DFT results

r²SCAN+U+rVV10 predicts that BaAgCuBr5 (C2/c) has an energy above the convex hull of 60 meV/atom, a density of states at the Fermi energy of 0.36 per eV per atom, an unrenormalized Sommerfeld coefficient γ0 of 6.72 mJ/(mol K²) and a density ρ of 4.92 g/cm³.
r²SCAN gives La2ScMg (#99) an energy above the convex hull of 63 meV/atom, a cohesive energy per atom of 3.41 eV/atom, a density of states at the Fermi energy of 0.97 per eV per atom, an unrenormalized Sommerfeld coefficient γ0 of 9.16 mJ/(mol K²) and a density ρ of 4.65 g/cm³.
r²SCAN+rVV10 predicts that PdTe2 (#62) has an energy above the convex hull of 21 meV/atom, a cohesive energy per atom of 3.48 eV/atom, a density of states at the Fermi energy of 0.42 per eV per atom, an unrenormalized Sommerfeld coefficient γ0 of 2.94 mJ/(mol K²), a density ρ of 8.05 g/cm³ and a formation energy per atom including spin-orbit coupling of -0.322 eV/atom. As measured, PdTe2 (Cd(OH)2 (C6) type, P-3m1) has a density of 8.33 g/cm³ (single crystal, pycnometry). As measured, PdTe2 (P-3m1) has a formation enthalpy of -75.75 kJ/mol (298.15 K, solution calorimetry). As measured, PdTe2 (P-3m1) has a Sommerfeld coefficient of 6 mJ/(mol K²) (from 0.4 to 3 K, from the normal state's heat capacity, on a single crystal).
r²SCAN predicts that Zn3In (Cmcm) has an energy above the convex hull of 75 meV/atom, a cohesive energy per atom of 1.63 eV/atom, a density of states at the Fermi energy of 0.25 per eV per atom, an unrenormalized Sommerfeld coefficient γ0 of 2.40 mJ/(mol K²) and a density ρ of 7.32 g/cm³.
r²SCAN predicts that RhPt3Ga2 (#26) has an energy above the convex hull of 0.0 meV/atom, a cohesive energy per atom of 5.26 eV/atom, a density of states at the Fermi energy of 0.42 per eV per atom, an unrenormalized Sommerfeld coefficient γ0 of 5.94 mJ/(mol K²), a density ρ of 15.7 g/cm³ and a formation energy per atom including spin-orbit coupling of -0.534 eV/atom.
r²SCAN gives Cu3AsO4 (#215) an energy above the convex hull of 161 meV/atom, a cohesive energy per atom of 3.96 eV/atom, a density of states at the Fermi energy of 0.27 per eV per atom, an unrenormalized Sommerfeld coefficient γ0 of 5.12 mJ/(mol K²) and a density ρ of 5.71 g/cm³.
r²SCAN+U gives Na2Ni(CO3)(PO4) (P1) an energy above the convex hull of 59 meV/atom, a density of states at the Fermi energy of 0.15 per eV per atom, an unrenormalized Sommerfeld coefficient γ0 of 4.2 mJ/(mol K²) and a density ρ of 3.02 g/cm³.
r²SCAN predicts that Sc13Co2 (#2) has an energy above the convex hull of 71 meV/atom, a cohesive energy per atom of 4.13 eV/atom, a density of states at the Fermi energy of 0.93 per eV per atom, an unrenormalized Sommerfeld coefficient γ0 of 32.9 mJ/(mol K²) and a density ρ of 3.39 g/cm³.